Crystal, Symmetry, System, experimental value, Functional, Remark, Result
α-quartz silicon(IV) oxide, "P3_221, no. 154", Hf atom occupying a Si lattice site neighboring a C atom occupying an O lattice site, -, HSE06, C_O–Hf_Si(+4) can rearrange into a lower defect; C_O–Hf_Si(+4) has rearranged away from the named sites; C_O–Hf_Si(+4) may not be converged; the host may rearrange around C_O–Hf_Si(+4); shallow levels aren't counted, highest stable q 4 e
Li2SnTe3, Cc, -, -, r²SCAN, -, ΔHf -0.69 eV/atom
VTe2 (vanadium(IV) telluride), "R3m, no. 160", -, VTe2 (C2/m): volume = 24.47 Å³/atom (diffraction), r2SCAN+D3(BJ), -, mean atomic volume 25.8 Å³/atom
Fe5Si3, Cmmm, -, -, r²SCAN, -, single-crystal elastic constant C44 136 GPa; single-crystal elastic constant C55 179 GPa; single-crystal elastic constant C66 174 GPa
ordered Ga0.75Al0.25N, "Cm, no. 8", "C atom occupying a N lattice site, site 2a at 0.44 0 0.77", -, HSE06, -, (0/+1) donor level above the valence band 0.33 eV; (0/+1) donor level below the conduction band 3.40 eV; (−1/0) acceptor level above the valence band 1.06 eV; (−1/0) acceptor level below the conduction band 2.67 eV
Ag3 Al4 Au1 La2, "P-4m2, no. 115", -, -, r²SCAN, -, calculated band gap Eg 0.00 eV
ordered Sn2Se2.5S0.5, "C2/m, no. 12", -, -, r2SCAN+rVV10, -, single-crystal elastic constant C44 20.0 GPa; single-crystal elastic constant C55 13.1 GPa; single-crystal elastic constant C66 23.3 GPa; single-crystal elastic constant C15 -6.4 GPa; single-crystal elastic constant C25 -8.1 GPa; single-crystal elastic constant C35 -9.0 GPa
C8H6Br2Cu2N4, "P2_1/c, no. 14", -, -, r2SCAN+rVV10, -, valence-band hole effective mass at an angle of 7° to c 12 mₑ; hole effective mass along [010] 16 mₑ; effective hole mass along a direction tilted 7° from the normal to the b–c plane 34 mₑ
HfCuGa2, P4/mmm, -, -, r²SCAN, -, average QTAIM charge of Hf 1.39 e; average QTAIM charge of Cu -0.48 e; average QTAIM charge of Ga -0.46 e
HfIr2Si2, I4/mmm, -, -, r²SCAN, -, electronic density of states N(EF) with SO coupling 0.29 per eV per atom; binding energy per atom relative to free atoms (SOC included) 6.51 eV/atom
Cu1 Rh2 Sc1, "P4/mmm, no. 123", -, -, r²SCAN, -, Sc-site Vzz -0.36 ×10²¹ V/m²; EFG asymmetry parameter η at the Sc site 0.00; unsigned quadrupole coupling constant (QCC) of Sc 1.89 MHz; highest pure quadrupole resonance frequency of scandium 0.406 MHz; Rh-site Vzz -6.53 ×10²¹ V/m²; EFG asymmetry parameter η at the Rh site 0.20
hexagonal BN(0001) on a SiC(110) [F-43m] substrate, -, -, -, r2SCAN+rVV10 with HSE06 band edges, -, valence-band offset (BN minus SiC) -0.37 eV; conduction-band offset (BN minus SiC) 2.93 eV
Nb2O5 (diniobium pentoxide), "C2, no. 5", -, -, r²SCAN, -, DOS effective mass md* of the conduction band 2.0 mₑ; effective density of states at the conduction band edge at 300 K 7.3e+19 cm^-3; CB1–CB2 separation 0.89 eV; hole effective mass 1.2 mₑ; hole density-of-states effective mass 1.7 mₑ; 300 K effective density of valence-band states NV 5.6e+19 cm^-3
Fr2YbI4, I4/mmm, -, -, r2SCAN+rVV10, -, average QTAIM charge of Fr 0.84 e; average QTAIM charge of Yb 1.47 e; average QTAIM charge of I -0.79 e
Ag2 Au5 Zn5, "C2/m, no. 12", -, -, r²SCAN, -, minimum gold–zinc bond distance d_min 2.61 Å; minimum silver–zinc bond distance d_min 2.73 Å
Mo1 Ni5, "Cmmm, no. 65", -, -, GGA-PBEsol, -, Debye temperature from elastic constants 495.6 K
Ba4 N4 Ti1, "P-1, no. 2", N self-interstitial, -, r2SCAN with HSE06 band edges, -, "zero-phonon line (ZPL) for hole capture at q = -1 0.96 eV; relaxation energy for hole capture in charge state -1 0.42 eV; average phonon energy ⟨ħω⟩ for hole trapping at a defect of charge -1 65 meV; Huang–Rhys factor S (lower bound, hole capture, q = -1) 6.4; classical activation energy for non-radiative capture of a hole by the defect with charge -1 0.18 eV; vertical emission energy for radiative hole capture by the -1 state 0.54 eV"
Ba1 O9 Si3 Sr2, "P-1, no. 2", n-type carriers, -, r2SCAN with spin–orbit coupling, -, thermoelectric power at 600 K and a carrier density of 1e+18 cm⁻³ -481 uV/K; thermoelectric power at 600 K and a carrier density of 1e+19 cm⁻³ -286 uV/K; thermoelectric power at 600 K and a carrier density of 1e+20 cm⁻³ -115 uV/K
Ta4Mo, R-3m, "(0001) surface, 14.1 Å film", -, r²SCAN, -, vacuum work function 3.60 eV
AgCuGa2Se4, I-42m, -, -, HSE06, -, ΔHf -0.58 eV/atom
Ca3 Co1 O6 Rh1, "P-1, no. 2", -, -, r2SCAN+U, -, single-crystal elastic constant C44 57.4 GPa; single-crystal elastic constant C55 62.8 GPa; single-crystal elastic constant C66 61.9 GPa; single-crystal elastic constant C14 8.4 GPa; single-crystal elastic constant C15 6.4 GPa; single-crystal elastic constant C16 6.7 GPa
Ca2 F2 O2, "C2/m, no. 12", -, -, r2SCAN+rVV10, -, bulk modulus B 86 GPa
Ga1 P1 Sc2, "Cmcm, no. 63", -, -, MACE-MPA-0 (machine-learned potential), -, lowest optical phonon frequency at Γ (imaginary shown as negative) 80.33 cm^-1
Ge1 Hf3 O8, "I-42m, no. 121", "N atom occupying an O lattice site, site 8i at 0.21 0.21 0.41", -, r2SCAN with HSE06 band edges, -, "ZPL position for electron capture by a center of charge 0 4.62 eV; lattice reorganization energy λ (e⁻ capture, initial q = 0) 1.40 eV; mean phonon energy Eph for capture of an electron by the 0 charge state 48 meV; lower limit on the Huang–Rhys factor for electron capture by a center of charge 0 29.1; PL peak position for radiative electron capture by the 0 charge state 3.21 eV"